{"compound": "GeSi₃O₈", "space_group": "P3₂21, #154", "system": "Hᵢ", "method": "DD-RSH-CAM", "transition level above valence band (+1/-1) [eV]": 6.69, "transition level below conduction band (+1/-1) [eV]": 3.27}
{"compound": "MgN2Cl2", "space_group": "C2/m", "method": "HSE06", "calculated least direct gap [eV]": 7.31, "calculated band gap with spin-orbit coupling [eV]": 7.27}
{"compound": "PbNiF6", "space_group": "R-3", "method": "r2SCAN+U", "highest phonon frequency [cm-1]": 565, "highest longitudinal phonon frequency at gamma [cm-1]": 565, "mean phonon frequency [cm-1]": 264, "Debye temperature of the mean phonon frequency [K]": 506, "widest phonon gap [cm-1]": 61, "zero point energy [meV/atom]": 49.0}
{"compound": "Ga₂ZrBr₆ (gallium zirconium bromide)", "space_group": "P2₁/c, #14", "method": "r2SCAN+rVV10", "electron density of states mass [m_e]": 2.4, "effective density of conduction states at 300 K [per cm³]": 9.4e+19, "distance to the next conduction band [eV]": 0.04, "hole mass [m_e]": 1.8, "hole density of states mass [m_e]": 2.5, "effective density of valence states at 300 K [per cm³]": 1e+20}
{"compound": "In3AlN2Sb2", "space_group": "Pmm2", "method": "r2SCAN", "density [g/cm³]": 5.980, "mean distance to the nearest neighbour [Å]": 2.342, "lattice constant a [Å]": 3.622, "lattice constant b [Å]": 4.199, "lattice constant c [Å]": 11.74, "mean distance from the N site to its 4 nearest neighbours [Å]": 2.196}
{"compound": "KMnPuBr6", "space_group": "P-31c", "method": "r2SCAN+U", "largest spin moment within a sphere [μB]": 4.81}
{"compound": "6H-SiC", "space_group": "P6₃mc, #186", "method": "a calculation of effective masses (r2SCAN on HSE06's structure, without spin-orbit coupling)", "holes' distance to the next band at their edge [eV]": 0.00}
{"compound": "CsCl-type CaHg", "space_group": "Pm-3m, #221", "method": "r2SCAN", "formation energy [eV per atom]": -0.6, "expt.": "formation enthalpy -114 kJ/mol (298 K, Knudsen effusion mass spectrometry)"}
{"compound": "NbVGe₂Sb₂", "space_group": "P4mm, #99", "method": "r2SCAN", "remark": "metallic, and in good metals electrons carry most of the heat", "bulk over shear modulus": 1.35, "longitudinal sound speed [km/s]": 5.61, "transverse sound speed [km/s]": 3.42, "mean sound speed [km/s]": 3.78, "Debye temperature [K]": 428, "minimum lattice thermal conductivity [W/(m K)]": 1.0}
{"compound": "Y₂Co₃NiAs₄ (yttrium cobalt nickel arsenide)", "space_group": "P-4m2, #115", "method": "r2SCAN", "field gradient Vzz (Y) [×10²¹ V/m²]": -0.28, "field gradient's asymmetry (Y)": 0.06, "field gradient Vzz (Ni) [×10²¹ V/m²]": -3.25, "field gradient's asymmetry (Ni)": 0.00, "quadrupole coupling size (Ni) [MHz]": 12.7, "highest NQR line (Ni) [MHz]": 6.36}
{"compound": "La₂ZnSe₄ (lanthanum zinc selenide)", "space_group": "P2₁/m, #11", "method": "r2SCAN+rVV10", "energy above hull [meV/atom]": 85, "cohesive energy [eV/atom]": 4.83, "density [g/cm³]": 5.95, "expt.": "La2ZnSe4 (phase not stated): density 5.68 g/cm³ (calculated from X-ray cell)"}
{"compound": "cubic AlP", "method": "HSE06+D3", "formation energy [eV per atom]": -0.7, "expt.": "formation enthalpy -160 kJ/mol (298 K, thermochemical tables)"}
{"compound": "intermetallic La₂Ni₄Cu₅", "space_group": "Fmmm, #69", "method": "r2SCAN", "mean Bader charge (La) [e]": 1.44, "mean Bader charge (Ni) [e]": -0.39, "mean Bader charge (Cu) [e]": -0.26}
{"compound": "Bi5Os2O12", "space_group": "C2/m", "method": "r2SCAN", "electron density of states mass [m_e]": 12, "effective density of conduction states at 300 K [per cm³]": 1e+21, "distance to the next conduction band of its spin [eV]": 0.34, "hole mass [m_e]": 1.6, "hole density of states mass [m_e]": 2.4, "effective density of valence states at 300 K [per cm³]": 9.2e+19}
{"compound": "intermetallic FeAl", "space_group": "Pm-3m, #221", "system": "+2% axial strain in the [110] direction", "method": "PBEsol+DMFT", "largest lasting moment of a d shell in the paramagnet [μB]": 0.613, "largest instantaneous moment of a d shell [μB]": 1.741, "mass enhancement of the quasiparticles": 1.769}
{"compound": "Ba₂ZnSbAs", "space_group": "P2₁/m, #11", "method": "r2SCAN and r2SCAN+rVV10", "static dielectric constant": 19}